Computed values

- Y3Sb2Te (P-3m1, trigonal): r²SCAN+rVV10 volume 29.4 Å³ per atom
- TiCo2Si2 (I4/mmm, tetragonal): HISS+SOC volume 12.2 Å³ per atom
- Sc3NiRu2 (P4/mmm): r2SCAN volume 16.1 Å³ per atom
- SnSF2 (P4/nmm, tetragonal): r²SCAN+rVV10 volume 20.1 Å³ per atom
- ZnCa3O4 (Pm-3m, cubic): PET-OMAD-S (machine-learned potential) volume 12.6 Å³ per atom
- antipolar orthorhombic ZrO2: PET-OMat-S (machine-learned potential) volume 11.5 Å³ per atom [lab value: ZrO2 (P21/c): volume 11.73 Å³/atom (298 K, diffraction)]
- Ca5Si2N6 (C2/c, monoclinic): r2SCAN volume 14.2 Å³ per atom [lab value: Ca5Si2N6 (C2/m): volume 14.34 Å³/atom (293 K, diffraction)]
- LaReCdH6 (F-43m): r2SCAN volume 10.6 Å³ per atom
- BaTe (Pm-3m), at 3 GPa: PBEsol+D3(BJ) volume 32.7 Å³ per atom [lab value: BaTe (Fm-3m) at ambient pressure: volume 42.62 Å³/atom (diffraction)]
- Hg2ZnAu2Y2 (P-1, triclinic): PBEsol volume 21.0 Å³ per atom
- Zr2MgN3 (Immm, orthorhombic): r2SCAN volume 11.6 Å³ per atom
- Al2FeMn (Cmmm, orthorhombic): r2SCAN volume 13.4 Å³ per atom